formula & space group & case & functional & remark & result & experimental value \\
\hline
BaTi4(PO4)6 & R-3, #148 & at 300 kelvin & r²SCAN & - & lattice thermal conductivity 1.9 W m⁻¹ K⁻¹; lattice contribution to thermal conductivity in the isotopically pure limit 1.9 W m⁻¹ K⁻¹; lattice thermal conductivity of a polycrystal with 100 nm grains 1.7 W m⁻¹ K⁻¹; lattice thermal diffusivity αL 0.93 mm²/s; heat capacity at constant volume (Cv) 2.04 MJ/(m³ K); heat-capacity-weighted phonon–phonon linewidth in per cent of frequency 2.6 & - \\
barium palladium sulfide BaPd2S4 & P2_1/m, #11 & - & r²SCAN & - & ⟨q_Bader⟩(Ba) 1.52 e; ⟨q_Bader⟩(Pd) 0.33 e; ⟨q_Bader⟩(S) -0.55 e & - \\
rubidium gold iodide Rb3AuI2 & Immm, #71 & - & r2SCAN+rVV10 & - & me* (DOS) 4.6 mₑ; electron effective density of states (Nc) at 300 K 2.5e+20 cm^-3; CB1–CB2 separation 0.49 eV; valence-band hole effective mass 4.5 mₑ; DOS effective mass m*_DOS (holes) 6.2 mₑ; effective DOS Nv (T = 300 K) 3.8e+20 cm^-3 & - \\
YCoTeO6 & P-31c & - & r2SCAN+U & - & ωLO,max 747 cm^-1 & - \\
CaBe2Ge2-type CeNi2As2 & - & - & r²SCAN & - & G-modulus 52 GPa & - \\
cesium platinum oxide Cs2Pt3O8 & C2/m, #12 & - & r²SCAN & may be too low, without LO-TO splitting & max. phonon frequency 632 cm^-1 & - \\
erbium nickel scandium oxide ErNi2ScO5 & Cmc2_1, #36 & - & r2SCAN+U & 4f moments left out & maximum local moment m_max 1.67 μB; magnetisation μ0M 0.00 T; FM stabilisation energy against the most favourable competing order -40.1 meV per magnetic atom & - \\
thallium lead telluride Tl4PbTe3 & I4/mcm, #140 & - & B3LYP & - & volume 37 A^3/atom & volume 31.96 Å³/atom (diffraction) \\